With r2SCAN with spin–orbit coupling, we obtain for Rh2MnSb (space group I4/mmm) a magnetic polarization J (spin only) of 0.85 T.
With HSE, we obtain for Zr2Si (space group I4/mcm) (remark: without LO-TO splitting) an ω_max(Γ) of 342 cm⁻¹.
With r²SCAN, we obtain for tetragonal Fe2 Rh1 Si1 (space group P4mm, tetragonal) a volume-specific absorption cross-section σ_abs/V of a small sphere in H₂O (400–700 nm) of 14 μm²/μm³ and a volume-specific absorption cross-section σ_abs/V of a small sphere in H₂O (700–1350 nm) of 3.9 μm²/μm³.
With r²SCAN, we obtain for monoclinic Al12 In1 Mg16 (space group Cm, monoclinic) an elastic constant C46 of -1.4 GPa.
With r2SCAN+rVV10 with HSE06 band edges, we obtain for cubic CuI(110)/cubic BaSnO3(110), coincidence cell 4 a valence band step from BaSnO3 to CuI of 2.33 eV and a conduction band step from BaSnO3 to CuI of 2.30 eV.
With DD-PBE0, we obtain for Ba2LaBiO6 (space group R-3) a calculated minimum direct energy gap of 4.322 eV. Measurements on Ba2LaBiO6 (C2/m) find a band gap of 1.6 eV (optical absorption).
Calculations on triclinic CuC6O4N8H4 (space group P-1, triclinic) with r2SCAN+rVV10 yield a specific heat capacity at constant volume c_V (T = 298 K) of 0.883 J g⁻¹ K⁻¹.
With r2SCAN+D3, we obtain for Nb3Ir (space group Pm-3n) a longitudinal velocity of sound of 5.82 km/s, a transverse acoustic velocity of 3.14 km/s and a T_D of 403 K. As measured, Nb3Ir (Pm-3n) has a Debye temperature of 377 K (calorimetric, specific heat).